Calculations on ordered MgS0.5Te0.5 in #156 with DFT-r2SCAN yield a lattice parameter along the a axis of 4.291 angstrom and a c-axis lattice parameter of 6.982 angstrom.

Calculations on AgCdPd2 in #139 with anisotropic Eliashberg theory in r2SCAN yield a Tc within anisotropic Migdal-Eliashberg theory at the r2SCAN level of 0.0 K.

Calculations on BaSeS in P-1 with r2SCAN+rVV10 yield a ρ of 4.42 g cm⁻³, an E_hull (compound itself excluded from the hull) of 18 meV per atom and an atomisation energy per atom of 4.33 eV per atom.

In experiments on CsAu3S2 (P-3m1), the volume is 28.11 Å³/atom (diffraction). With DFT-PBEsol, we obtain for CsAu3S2 in P-3m1 a mean atomic volume of 29 Å3/atom.

Calculations on Zr6TiTe2 in P-62m with rSCAN yield an average DOS within approximately ±0.2 eV of the Fermi level of 0.775 states/eV per atom.

Calculations on 2H-LiNbSe2 with r2SCAN+rVV10 yield a formation energy per atom of -1.2 eV per atom.

Calculations on B1 lanthanum phosphide (+1.5% uniaxial strain along [001], other dimensions held) with DFT-PBEsol yield an average DOS within approximately ±0.2 eV of the Fermi level of 0.108 states/eV per atom, an E(ε) − E(0) of 3.148 meV per atom and a σ_uniaxial (tensile > 0) of 2.467 GPa.

Calculations on Cu2PdSn in #31 with DFT-PBEsol yield an average DOS within approximately ±0.4 eV of the Fermi level of 0.348 states/eV per atom.

With DFT-PBEsol, we obtain for Nb2CN in P4/mmm a C33 of 703.5 GPa, a C44 of 146.1 GPa, a VRH Poisson's ratio of 0.257, a longitudinal sound velocity v_l (polycrystalline) of 8.437 km s⁻¹, a polycrystalline shear wave velocity of 4.826 km s⁻¹ and a Debye temperature Θ_D from the average sound velocity of 723.5 K.

With DFT-PBEsol, we obtain for ZrHfC in R3m a ρ of 9.541 g cm⁻³, a mean NN distance of 2.260 angstrom, a lattice parameter along the a axis of 3.278 angstrom, a c-axis lattice parameter of 15.81 angstrom and a mean distance between the hafnium site and the 3 closest atoms of 2.246 angstrom.

Calculations on Ir2TiW in #123 with DFT-r2SCAN (remark: without LO-TO splitting) yield an ω_max(Γ) of 271 cm^-1.

Calculations on Mg4N8Si3Sn in #156 with DFT-r2SCAN yield a m_e* of 0.26 m_0.